First-principles data

Within r2SCAN, HfIn2 (Cmcm, No. 63) is found to have a volume of 22.2 Å³ per atom.
BaGa2PbO6 (R-3) was studied in r2SCAN+D3(BJ), where its volume equals 15.6 Å³ per atom.
monoclinic GeP (C2/m) was studied in LAK, where its volume equals 23.8 Å³ per atom. Experiment gives it a volume of 20.75 Å³/atom (90 K, diffraction).
Within r2SCAN+rVV10, Hg3TaSe2F6 (C2/m) is found to have a volume of 20.1 Å³ per atom.
AlBIn2NP3 (Cm, No. 8) was studied in MACE-MPA-0 (machine-learned potential), where its volume equals 18.5 Å³ per atom.
AgCu3Fr3Rb (Fmmm, No. 69) was studied in PBEsol, where its volume equals 37.0 Å³ per atom.
Within AM05, CuSbTe (Pmn21, No. 31) is found to have a volume of 23.3 Å³ per atom.
Within r2SCAN, Pb4Sb2Te (R-3m, No. 166) is found to have a volume of 34.0 Å³ per atom.
Within PBEsol, C2PbSn5 (Pmm2, No. 25) is found to have a volume of 25.3 Å³ per atom.
BaP3SnY (Cmcm, No. 63) was studied in r2SCAN, where its volume equals 27.3 Å³ per atom.
Within r2SCAN, CuPt12Sn3 (P4/mmm, No. 123) is found to have a volume of 15.8 Å³ per atom.
Within r2SCAN, CuRuSn4 (I4/mcm, No. 140) is found to have a volume of 20.2 Å³ per atom.
Within r2SCAN, Ni4GeSi (P-6m2) is found to have a volume of 11.1 Å³ per atom.
Within PBEsol, Mn2Ti (P63/mmc, No. 194) is found to have a volume of 12.2 Å³ per atom. Experimentally, it has a volume of 13.27 Å³/atom (diffraction).
Ge2RuV5 (P-4m2, No. 115) (-1.6% uniaxial strain along [100]) was studied in HSE03, where its volume equals 12.9 Å³ per atom.
Within PBEsol, SrNi2B2N (I4/mmm) is found to have a volume of 11.0 Å³ per atom.
AsCo6Mn5 (Cmmm, No. 65) was studied in r2SCAN, where its volume equals 11.6 Å³ per atom.
GaAlW3O12 (P213) was studied in r2SCAN, where its volume equals 16.8 Å³ per atom.
Within r2SCAN+rVV10, Br6TcTl2 (Fm-3m, No. 225) is found to have a volume of 29.7 Å³ per atom.
Within r2SCAN, cubic ye'elimite (Ca4Al6O12(SO4)) (I-43m) is found to have a volume of 15.0 Å³ per atom. Experiment gives Ca4Al6O12(SO4) (I23) a volume of 14.37 Å³/atom (diffraction).
Li2ScSe4Tm (P2/m, No. 10) was studied in r2SCAN, where its volume equals 21.5 Å³ per atom.
Within SevenNet-l3i5 (machine-learned potential), AlGaNi2Sn (P2/m, No. 10) is found to have a volume of 15.4 Å³ per atom.
BaV2O6 (P21/c) was studied in r2SCAN, where its volume equals 13.3 Å³ per atom.
F3Fe (Pmmn, No. 59) was studied in r2SCAN+U, where its volume equals 12.7 Å³ per atom. When F3Fe (R-3c) is measured, the volume is 12.98 Å³/atom (diffraction).